Lu5Si3/Si(001) stack, with interfacial Mg; r²SCAN; areal energy density of the interface 0.84 J m⁻²
rock-salt LaSb; rev-vdW-DF2; atomic volume 34.4 Å³/atom [experimental value: volume 33.93 Å³/atom (diffraction)]
AlNaP2S6 in Fdd2, holes; HSE06 with spin–orbit coupling; Seebeck coefficient S at T = 900 K and doping concentration 1e+18 cm⁻³ 798 uV/K; Seebeck coefficient S at T = 900 K and doping concentration 1e+19 cm⁻³ 599 uV/K; Seebeck coefficient S at T = 900 K and doping concentration 1e+20 cm⁻³ 400 uV/K; Seebeck coefficient S at T = 900 K and doping concentration 1e+21 cm⁻³ 197 uV/K
Nb2Co8NiAl in P3m1; r²SCAN; DOS within ~0.4 eV of EF 1.037 states/eV per atom; spin polarization ratio near the Fermi energy -39.60 %; max. atomic spin moment ms 1.811 μB